ZnRu2La2 (#15) by r2SCAN meta-GGA → average volume per atom 21.7 A^3/atom
Sc2Co3Ga (R-3m), -0.5% uniaxial strain along [1-100] by r2SCAN meta-GGA → average volume per atom 13.8 A^3/atom
La2BaO2 (#156) by r2SCAN meta-GGA → average volume per atom 24.2 A^3/atom
AgCu4Ce (#216) by r2SCAN meta-GGA → average volume per atom 15.4 A^3/atom
VPbS3 (#36) by DFT (PBEsol) → average volume per atom 22.5 A^3/atom
ScCuCl4 (#82) by PBEsol+D3(BJ)-ATM → average volume per atom 23.5 A^3/atom
Sn4SbTeSe2 (#10) by r²SCAN+rVV10 → average volume per atom 28.1 A^3/atom
Mg2Mn3O8 (P63mc) by r²SCAN0 → average volume per atom 9.9 A^3/atom
ThAgNSe (#129) by HSE06 hybrid DFT → average volume per atom 19.9 A^3/atom
CdAuCsTe2 (#67) by r2SCAN meta-GGA → average volume per atom 37.4 A^3/atom
Pr2Te4O11 (#15) by DFT (PBE) → average volume per atom 16.4 A^3/atom [experimental value: volume = 14.89 Å³/atom (diffraction)]
Ti3Al (P63/mmc) by TPSS → average volume per atom 16.3 A^3/atom [experimental value: volume = 16.72 Å³/atom (300 K, diffraction)]
Ir4Ga5P (Pna21) by DFT (PBEsol) → average volume per atom 15.0 A^3/atom
Pd4Pt5Cu2 (C2/m) by r2SCAN meta-GGA → average volume per atom 14.5 A^3/atom
tin disulfide (#227) by DFT (PBEsol) → average volume per atom 23.2 A^3/atom
Ga2ZnSeS3 (#8) by DFT (PBEsol) → average volume per atom 21.0 A^3/atom
SnHgCs2S4 (#2) by r²SCAN+rVV10 → average volume per atom 33.3 A^3/atom
ordered TaGa1.5Al1.5 (#115) by r2SCAN meta-GGA → average volume per atom 15.6 A^3/atom
Cd3Zn2S4Se (Imm2) by PET-MAD-S 1.6 (machine-learned potential) → average volume per atom 19.2 A^3/atom
CrCoF5 (#71) by r²SCAN+U → average volume per atom 12.7 A^3/atom
ScRh6SiP3 (P-6) by r2SCAN meta-GGA → average volume per atom 14.0 A^3/atom
BeCdPb2As4 (I-4) by r2SCAN meta-GGA → average volume per atom 26.5 A^3/atom
Ga6Ca5O14 (#36) by r2SCAN meta-GGA → average volume per atom 13.6 A^3/atom
Ni4PdCoFe2 (#123), superlattice with 1/1 periodicity by MS1 → average volume per atom 11.4 A^3/atom
Zn2NiAc (#62) by r2SCAN meta-GGA → average volume per atom 20.7 A^3/atom
Al2Se3 (C2/c) by DFT (PBEsol) → average volume per atom 21.0 A^3/atom [experimental value: Al2Se3 (Cc): volume = 24.63 Å³/atom (diffraction)]
Au2Pd2Nb (#12) by r2SCAN meta-GGA → average volume per atom 16.2 A^3/atom
Hg2Tl2RbCsS4 (#3) by optB88-vdW → average volume per atom 34.4 A^3/atom
RbFe2Se3 (Cmcm) by r²SCAN+rVV10 → average volume per atom 25.9 A^3/atom
Ba4GeP (P4/mmm) by r2SCAN meta-GGA → average volume per atom 40.3 A^3/atom
AcNO5H2 (#4) by r²SCAN+rVV10 → average volume per atom 11.2 A^3/atom
NaKCs2OI2 (#71), +1.2% (001) biaxial strain by PET-OMat-S (machine-learned potential) → average volume per atom 40.3 A^3/atom